First-principles data

formula & space group & system & experimental value & functional & volume [Å³/atom] \\
\hline
tetragonal TaNi$_{3}$ & - & - & volume = 12.26 Å³/atom (diffraction) & DFT (r2SCAN) & 12 \\
SrBaSi & P4$_{2}$/mmc, #131 & - & - & DFT-PBEsol & 38 \\
Ba$_{4}$OF$_{3}$ & R$\bar{3}$m, #166 & - & - & DFT (r2SCAN) & 22 \\
As$_{2}$Te$_{0.722}$Se$_{2.278}$ & C2/m, #12 & disordered solid solution & - & r²SCAN+rVV10 & 26 \\
Y2Ni2In & P4/mbm & - & - & DFT (r2SCAN) & 20 \\
Cu$_{2}$VO$_{5}$ & C2/c, #15 & - & - & DFT (r2SCAN) & 13 \\
Sc$_{3}$GaAlN$_{5}$ & R3m, #160 & -3% [0001] uniaxial strain & - & PET-OMat-S (machine-learned potential) & 13 \\
Co0.75Fe0.25B & Pnma & random alloy & - & DFT (r2SCAN) & 8 \\
MnIr$_{4}$Ga$_{6}$Ge$_{2}$ & I4$_{1}$22, #98 & - & - & DFT (r2SCAN) & 15 \\
Mg$_{2}$Cd$_{3}$SeTe$_{4}$ & Cm, #8 & - & - & PET-MAD-S 1.6 (machine-learned potential) & 33 \\
Fe$_{2}$Pd$_{6}$Ge & Fmmm, #69 & - & - & DFT (r2SCAN) & 14 \\
Ga$_{3}$AlP$_{2}$N$_{2}$ & Pm, #6 & - & - & hybrid DFT (HSE06) & 15 \\
TaPd$_{2}$Cu & Fmmm, #69 & - & - & MACE-MPA-0 (machine-learned potential) & 15 \\
Au2ZnGeS4 & No. 121 & - & - & r²SCAN+D3(BJ)-ATM & 21 \\
Na2InScSeS3 & Pm & - & - & DFT-PBEsol & 21 \\
K$_{3}$BiAs$_{6}$Se$_{12}$ & P$\bar{3}$, #147 & - & - & r²SCAN+rVV10 & 29 \\
AuRe$_{8}$Te$_{8}$Se$_{8}$Cl$_{31}$ & P1, #1 & - & - & HSE06+D3 & 26 \\
HfTiN$_{2}$ & I4$_{1}$/amd, #141 & - & - & SOGGA & 10 \\
Ba2Sr3Pt & Immm & - & - & MACE-MPA-0 (machine-learned potential) & 50 \\
Ba3Ni2Al2 & Pbcm & - & - & DFT (r2SCAN) & 27 \\
ilmenite-type NaNbO$_{3}$ & - & - & volume = 12.83 Å³/atom (diffraction) & DFT (r2SCAN) & 13 \\
Cs$_{2}$KMoF$_{6}$ & Fm$\bar{3}$m, #225 & - & - & CHGNet 0.3.0 (machine-learned potential) & 21 \\
cubic double perovskite Sr$_{2}$AlTaO$_{6}$ & - & - & - & SG4 & 12 \\
TaZnAl$_{2}$ & I$\bar{4}$m2, #119 & - & - & SevenNet-l3i5 (machine-learned potential) & 16 \\
Ruddlesden-Popper Ba$_{2}$PbO$_{4}$ & I4/mmm, #139 & - & volume = 17.44 Å³/atom (diffraction) & B3LYP & 18 \\
SrCO3 & R3m & - & SrCO3 (Pnma): volume = 12.84 Å³/atom (diffraction) & DFT (LDA) & 12 \\
Ag7Cu & P4/mmm & +1% biaxial strain in the (110) plane & - & GFN1-xTB (tight binding) & 18 \\
CuCrO$_{2}$ & C2/m, #12 & - & CuCrO2 (R-3m): volume = 10.91 Å³/atom (diffraction) & r²SCAN+U & 11 \\
SrAg$_{2}$PbCl$_{6}$ & R$\bar{3}$, #148 & - & - & DFT-PBEsol & 28 \\
NaAgCdSe$_{2}$ & P3m1, #156 & - & - & PET-OMAD-S (machine-learned potential) & 23 \\
Mg$_{2}$Cd$_{4}$SeTe$_{5}$ & P3m1, #156 & - & - & revPBE0 & 34 \\
antiperovskite Pr$_{3}$AlC & - & - & - & DFT (r2SCAN) & 27 \\